Computed values

B5C2 in C2/m | r²SCAN | formation energy per atom 0.01 eV/atom
Sc2CSe in P63/mmc | r2SCAN+rVV10 | formation energy per atom -1.42 eV/atom
LiGe in I41/a | r²SCAN | formation energy per atom -0.30 eV/atom
RbScO2 in P63/mmc | r2SCAN+rVV10 | formation energy per atom -3.01 eV/atom
La2Tl in I4/mmm | PBE | formation energy per atom -0.26 eV/atom
CsAuS2 in P4/mbm | r²SCAN | formation energy per atom -0.71 eV/atom
Os6Be4Si5 in Fmmm | r²SCAN | formation energy per atom -0.41 eV/atom
LaPd2 in P6/mmm | PBEsol | formation energy per atom -0.68 eV/atom
Tl2GeF6 (thallium hexafluorogermanate) in P-3m1 | HSE06 | formation energy per atom -2.35 eV/atom
Rb2Tl2V2O7 in P-3m1 | r²SCAN | formation energy per atom -2.19 eV/atom
CoPd2AuSn4 in P2/m | r²SCAN | formation energy per atom -0.26 eV/atom
Li5InO4 in Fmmm | r²SCAN | formation energy per atom -1.86 eV/atom
BaGa2H in P3m1 | r²SCAN | formation energy per atom -0.49 eV/atom
Ba3ZnTiN4 in P4/nmm | r²SCAN | formation energy per atom -1.01 eV/atom
Rb2KCdF5 in P4/mmm | PBE0 | formation energy per atom -2.64 eV/atom
Bi2Sb2Te3 in R-3m | r2SCAN+rVV10 | formation energy per atom -0.18 eV/atom
trirutile-type magnesium tantalate | PBE | formation energy per atom -2.86 eV/atom
ZrBeSi in P-6m2 | r²SCAN | formation energy per atom -0.78 eV/atom
SnSiO4 in I-4 | PBEsol | formation energy per atom -2.11 eV/atom
InGaN2 in P3m1 | PET-OMat-S (machine-learned potential) | formation energy per atom -0.17 eV/atom
Sn2WO5 in C2/m | r2SCAN+rVV10 | formation energy per atom -1.83 eV/atom
Ba4Fe3HfO12 in Im-3 | r²SCAN | formation energy per atom -2.56 eV/atom
Y2Fe2Ga2C in C2/m | r²SCAN | formation energy per atom -0.46 eV/atom
Li3AlN2 (lithium aluminum nitride) in Pn-3m | r²SCAN | formation energy per atom -0.78 eV/atom; vs observed: Li3AlN2 (Ia-3): formation enthalpy = -568 kJ/mol (298 K, calorimetry)
BaInGaO4 in Pnma | r2SCAN+rVV10 | formation energy per atom -2.25 eV/atom
PtCo2GaAl2 in Cmmm | PET-OMat-S (machine-learned potential) | formation energy per atom -0.56 eV/atom
MnSbF8 in P-1 | r2SCAN+U+rVV10 | formation energy per atom -2.53 eV/atom
YAuSn in P63mc | PBE | formation energy per atom -0.84 eV/atom
KFeN in P4/nmm | r2SCAN+rVV10 | formation energy per atom -0.05 eV/atom
Na9PdO5 in R3m | r²SCAN | formation energy per atom -1.18 eV/atom
Ca2RhH7 in Cmmm | r²SCAN | formation energy per atom -0.50 eV/atom
MgZrS2 in P63/mmc, NSP calculation | r²SCAN | formation energy per atom -1.69 eV/atom